## silver copper fluoride Ag₅CuF₆ (P1̄)
r²SCAN results
Ag-4d N(E_F) per eV per Ag atom: 0.054
Cu-3d N(E_F) per eV per Cu atom: 0.29
F-2p N(E_F) per eV per F atom: 0.082

## lead(II) formate (P2₁2₁2₁)
r2SCAN+rVV10 and r2SCAN results
longitudinal e_max: 0.13 C m⁻²
longitudinal piezoelectric d constant maximised over direction: 3.7 pC/N
highest shear-mode piezoelectric charge coefficient: 18.4 pC/N
unsigned hydrostatic piezo coefficient d_h: 0.0 pC/N
max. longitudinal piezo voltage constant g: 27.6 mV m/N
maximum thickness-mode electromechanical coupling coefficient k_t²: 0.2 %

## zinc beryllium selenide ZnBe₃Se₄ (I4̄2m)
HSE06 results
calculated smallest direct band-gap energy E_g,dir: 3.54 eV
calculated band gap including spin-orbit coupling: 3.39 eV

## vanadia (P4/n)
HSEsol results
cell volume per atom: 12.8 Å³ per atom
experiment: V2O5 (Pmmn): volume 12.80 Å³/atom (292 K, diffraction)

## intermetallic MnRh₁₄Cu (P4/mmm)
r2SCAN with spin–orbit coupling results
Cu orbital moment for magnetization along the c axis: 0.005 μ_B
orbital magnetic moment of copper with spins along the a axis: 0.000 μ_B

## Ba2 Hf1 O1 S3 (Immm)
MACE-MPA-0 (machine-learned potential) results
bulk modulus K: 60 GPa

## C₁₂H₁₄N₄O₆Zn (P1̄), at 0.5 GPa
r2SCAN+D3(BJ) results
electron band mass: 1.68 m0

## La3 Mg2 O14 Sb3 (R3̄m)
r²SCAN results
n-type DOS effective mass: 0.43 m0
effective conduction band density of states (300 K): 7.1e+18 per cm³
splitting between the lowest and second-lowest conduction bands: 1.47 eV
hole eff. mass: 3.6 m0
hole density-of-states effective mass: 9.2 m0
valence-band effective DOS at 300 K: 7e+20 per cm³

## RbMoH2Cl8 (P-1)
r2SCAN+U+rVV10 shifted to the HSE06 gap results
calculated absorption onset relative to the band gap: 0.10 eV
optical absorption edge at 10 μm⁻¹ (direct transitions only): 2.56 eV
direct contribution to the absorption coefficient at 589 nm: 5.9 per μm
ideal solar cell efficiency for a 0.5 μm thick absorber with direct absorption only: 27.3 %

## Cd1 O2 S2 Sr2 Zn1 (P3m1)
r²SCAN results
max. phonon frequency: 620 cm^-1
highest longitudinal-optic mode frequency at the Brillouin zone centre: 620 cm^-1
first moment of the normalized phonon density of states: 215 cm^-1
Debye temperature Θ_D based on the mean phonon frequency ⟨ω⟩: 413 K
largest frequency gap in the phonon band structure: 50 cm^-1
zero-point energy (ZPE): 40.1 meV/atom

## chromium technetium fluoride CrTcF₆ (C2/m)
r2SCAN+U results
local magnetic moment on Cr: 2.51 μ_B
local magnetic moment on Tc: -1.26 μ_B

## monazite-type bismuth(III) phosphate, vacant O site (Vac_O), site 4e at 0.41 0.2 0.12
r2SCAN with HSE06 band edges results
remark: further charges may be stable
(2+/0) CTL above the VBM: 3.17 eV
(2+/0) CTL below the CBM: 2.16 eV

## B1 Sc4 Se3 (Cmmm)
r²SCAN results
λ at the reflectance dip: 420 nm
dip reflectance: 28 %

## Al16 B6 O37 Si2 (C2/m)
r²SCAN results
energy above hull (E_hull): 0.0 meV/atom
cohesive energy of the solid: 6.55 eV/atom
mass per unit volume: 3.07 g/cm^3

## intermetallic Hf₂AgCu (P4/mmm)
rMS-RPBEl results
formation energy per atom: -0.04 eV/atom

## Rh2O3(II)-type indium sesquioxide, +0.75% uniaxial strain along [010]
r²SCAN results
static k value: 13.6

## C2/m Gd3BiO3(100) on Amm2 BaTiO3(100)
r2SCAN+rVV10 results
ideal work of separation (W_sep): 1.75 J/m2
shortest interfacial contact distance: 1.88 angstrom
dipole-induced potential shift at the interface: -0.77 eV

## intermetallic CoZn₂ (P3̄m1)
r²SCAN results
modulus of elasticity in shear: 37 GPa
Young's modulus (Y): 100 GPa

## CsNa3Li12Ge4O16 (I4/m), at 300 K
r²SCAN results
median free path of the heat carriers: 8.8 nm
median v_g of heat-carrying phonons: 2.8 km/s
κ-weighted median phonon relaxation time: 3.3 ps

## barium gallium aluminum germanide Ba₃GaAlGe₂ (Imm2)
r²SCAN results
Ba-5d N(E_F) per eV per Ba atom: 0.51
Ga-4s N(E_F) per eV per Ga atom: 0.031
Ga-4p N(E_F) per eV per Ga atom: 0.24
Al-3p N(E_F) per eV per Al atom: 0.21
Ge-4s N(E_F) per eV per Ge atom: 0.006
Ge-4p N(E_F) per eV per Ge atom: 0.14

## intermetallic Sc₂IrCuIn₄ (Amm2)
r²SCAN results
Sc-3d N(E_F) per eV per Sc atom: 0.72
Ir-5d N(E_F) per eV per Ir atom: 0.30
Cu-3d N(E_F) per eV per Cu atom: 0.063
In-5s N(E_F) per eV per In atom: 0.026
In-5p N(E_F) per eV per In atom: 0.25

## intermetallic Ti₂Pt₂In (P4/mbm)
r²SCAN results
interband ε_2 at 3 eV: 13
interband ε_2 at 5 eV: 12

## ZnO/Mg0.375Cd0.1875Zn0.4375O on ZnO(10−10)
HSE06 with spin–orbit coupling results
CBO (Mg₀.₃₇₅Cd₀.₁₈₇₅Zn₀.₄₃₇₅O − ZnO): 0.0508 eV
calculated E_g(ZnO): 2.47 eV
calculated E_g(Mg₀.₃₇₅Cd₀.₁₈₇₅Zn₀.₄₃₇₅O): 2.71 eV

## intermetallic CoPt₄Be (P4/mmm)
r²SCAN results
EFG tensor eigenvalue V_zz for Co: -6.39 ×10²¹ V/m²
η of the EFG at Co: 0.00
abs(C_Q) for Co: 64.9 MHz
highest-frequency Co NQR line: 13.9 MHz
EFG tensor eigenvalue V_zz for Be: -0.08 ×10²¹ V/m²
η of the EFG at Be: 0.00